Simulation summary

1. Ge2 Pd1 Rb2 S6 (Immm): HSE06 calculated least direct gap 2.64 eV, calculated band gap with spin-orbit coupling 2.54 eV
2. Br3 Rb1 V1 (P63cm): HSE06 calculated least direct gap 4.16 eV
3. BaCu2SnTe4 (I222): HSE06 calculated least direct gap 0.54 eV, calculated band gap with spin-orbit coupling 0.59 eV, calculated least direct gap with spin-orbit coupling 0.59 eV
4. Mn1 O6 W1 Zn1 (P42nm): r2SCAN+U calculated least direct gap 1.56 eV, calculated band gap with spin-orbit coupling 1.56 eV
5. Ba5 In4 S7 Te4 (Imm2): r2SCAN, corrected for spin-orbit coupling calculated least direct gap 1.61 eV; vs observed: band gap = 2.13 eV (optical absorption edge)
6. La2AgPdO6 (P-1): HSE06 calculated least direct gap 1.29 eV
7. BaSrLaNbO6 (P222): HSE06 calculated least direct gap 4.65 eV, calculated band gap with spin-orbit coupling 4.64 eV
8. dicalcium ferrite (Pbam): HSE06 calculated least direct gap 3.77 eV